CoPrGe3 (space group I4mm) by r²SCAN → B_0 105 GPa
CsCl-type cesium bromide by B3LYP → B_0 12 GPa; vs observed: bulk modulus = 16.7 GPa
AuCo2Lu2YMg3 (space group Amm2) by PET-OMat-S (machine-learned potential) → B_0 70 GPa
Pt3La2 (space group Immm) by r²SCAN → B_0 108 GPa
chalcopyrite copper indium telluride by rev-vdW-DF2 → B_0 45 GPa; vs observed: bulk modulus = 45 GPa (at room temperature)
Ga3ZnTi2 (space group Cmmm) by r²SCAN → B_0 120 GPa
Zn2Pt2La3Si4 (space group Immm) by r²SCAN → B_0 102 GPa
Sc2CuLiTe4 (space group I-42m) by SevenNet-0 (machine-learned potential) → B_0 35 GPa
Sn3CuRh4Sr2 (space group P-4m2) by r²SCAN → B_0 102 GPa
Al2IrBa (space group R-3m) by r²SCAN → B_0 70 GPa
Bi2Sr2S5 (space group P-3m1) by r²SCAN+rVV10 → B_0 40 GPa
dicalcium ferrite (Ca2Fe2O5) (space group Pnma) by HSE06+D3 → B_0 145 GPa
PdSrP (space group P63/mmc) by r²SCAN → B_0 81 GPa
NiUGe (space group Pnma) by r²SCAN → B_0 94 GPa
TaCo24Se50 (space group P-3m1) by r²SCAN+rVV10 → B_0 62 GPa
Ba2Sr6Ag (space group Fm-3m) by r²SCAN → B_0 12 GPa
CaF2-type nickel disilicide by LDA → B_0 168 GPa
GdGaGe (space group P3m1) by r²SCAN → B_0 75 GPa
Nb2Cu2TlRb3O2Te6 (space group P21) by r²SCAN → B_0 16 GPa
Zr3ScC (space group Pm-3m) by LDA → B_0 131 GPa
Ge2VO6 (space group P42/mnm) by r²SCAN+U → B_0 256 GPa
MoSr4O6 (space group R-3c) by r²SCAN → B_0 103 GPa
AlTmSi (space group Cmcm) by r²SCAN → B_0 99 GPa
KSbSe2 (space group P-1) by r²SCAN+rVV10 → B_0 21 GPa
Ir6RuFe (space group P4/mmm) by r²SCAN → B_0 335 GPa
Lu2AsPO8 (space group I-4m2) by GGA-PBEsol → B_0 150 GPa
In3Al3Sb4As2 (space group P3m1) by PET-OMat-S (machine-learned potential) → B_0 45 GPa
Ir6NiGe14 (space group Im-3m) by r²SCAN → B_0 161 GPa
Bi5Ba (space group Immm) by r²SCAN+rVV10 → B_0 38 GPa
CdCrRh2 (space group P4/mmm) by PET-OMat-S (machine-learned potential) → B_0 111 GPa
InAg2PdBa (space group Imm2) by r²SCAN → B_0 56 GPa
La8Se3S9 (space group Pm) by MACE-MPA-0+D3(BJ) (machine-learned potential) → B_0 73 GPa